First-principles data

| compound | symmetry | theory | result | experiment |
|---|---|---|---|---|
| BaSr2RhO5 | Immm | r²SCAN | vibrational entropy at 50 K 18.0 J/(mol K); vibrational entropy at 100 K 63.0 J/(mol K); vibrational entropy at 200 K 152.1 J/(mol K); vibrational entropy at 298 K 223.2 J/(mol K); vibrational entropy at 600 K 365.4 J/(mol K); vibrational entropy at 1000 K 477.0 J/(mol K) | - |
| LiPuCo2P2 | P-3m1 | r²SCAN | ΔE_hull 10 meV/atom; cohesive energy per atom 4.36 eV atom⁻¹; DOS at the Fermi level 0.42 per eV per atom; Sommerfeld constant without mass enhancement 6.00 mJ/(mol K²); theoretical density 8.82 g/cm³; formation energy per atom including spin-orbit coupling -0.852 eV atom⁻¹ | - |
| EuScGe | I4/mmm | r²SCAN | ΔE_hull 16 meV/atom; cohesive energy per atom 4.11 eV atom⁻¹; DOS at the Fermi level 0.34 per eV per atom; Sommerfeld constant without mass enhancement 2.40 mJ/(mol K²); theoretical density 5.82 g/cm³ | - |
| YCo2In5 | Immm | r²SCAN | ΔE_hull 197 meV/atom; cohesive energy per atom 3.27 eV atom⁻¹; DOS at the Fermi level 0.47 per eV per atom; Sommerfeld constant without mass enhancement 8.96 mJ/(mol K²); theoretical density 7.71 g/cm³ | - |
| YbTcRhSi2 | I-4m2 | r²SCAN | ΔE_hull 0.0 meV/atom; cohesive energy per atom 5.49 eV atom⁻¹; DOS at the Fermi level 1.02 per eV per atom; Sommerfeld constant without mass enhancement 12.05 mJ/(mol K²); theoretical density 8.51 g/cm³; formation energy per atom including spin-orbit coupling -0.888 eV atom⁻¹ | - |
| CeIr3 | P63/mmc | r²SCAN | ΔE_hull 0.0 meV/atom; cohesive energy per atom 6.99 eV atom⁻¹; DOS at the Fermi level 0.75 per eV per atom; Sommerfeld constant without mass enhancement 7.08 mJ/(mol K²); theoretical density 16.73 g/cm³; formation energy per atom including spin-orbit coupling -0.668 eV atom⁻¹ | CeIr3 (R-3m): Sommerfeld coefficient = 21.68 mJ/(mol K²) (from the heat capacity, on a polycrystal) |
| Th3P4-type La3Se4 | - | r2SCAN+rVV10 | heat capacity at 50 K and constant volume 80.5 J/(mol K); heat capacity at 100 K and constant volume 138.6 J/(mol K); heat capacity at 200 K and constant volume 164.5 J/(mol K); heat capacity at 298 K and constant volume 170.1 J/(mol K); heat capacity at 600 K and constant volume 173.6 J/(mol K); heat capacity at 1000 K and constant volume 174.3 J/(mol K) | - |
| NiZr3S6 | P-31c | r²SCAN | ΔE_hull 61 meV/atom; cohesive energy per atom 5.52 eV atom⁻¹; DOS at the Fermi level 0.34 per eV per atom; Sommerfeld constant without mass enhancement 8.1 mJ/(mol K²); theoretical density 4.42 g/cm³ | - |
| La2RhPt3Ge4 | P-4m2 | r²SCAN | ΔE_hull 13 meV/atom; cohesive energy per atom 5.61 eV atom⁻¹; DOS at the Fermi level 0.51 per eV per atom; Sommerfeld constant without mass enhancement 11.9 mJ/(mol K²); theoretical density 10.86 g/cm³; formation energy per atom including spin-orbit coupling -1.014 eV atom⁻¹ | - |
| MgGa2As2 | R-3m | r²SCAN | ΔE_hull 82 meV/atom; cohesive energy per atom 3.05 eV atom⁻¹; DOS at the Fermi level 0.07 per eV per atom; Sommerfeld constant without mass enhancement 0.75 mJ/(mol K²); theoretical density 4.91 g/cm³ | - |
| Ga2Te5 | I4/m | a learned potential, quasi-harmonic to first order, at constant pressure, without any electrons' part, on a structure that the potential relaxed and DFT didn't | molar heat capacity Cp at room temperature using a machine-learning force field 170.1 J/(mol K) | - |
| Er2AlSi2 | Immm | r²SCAN | ΔE_hull 0.0 meV/atom; DOS at the Fermi level 0.45 per eV per atom; Sommerfeld constant without mass enhancement 5.35 mJ/(mol K²); theoretical density 7.06 g/cm³ | - |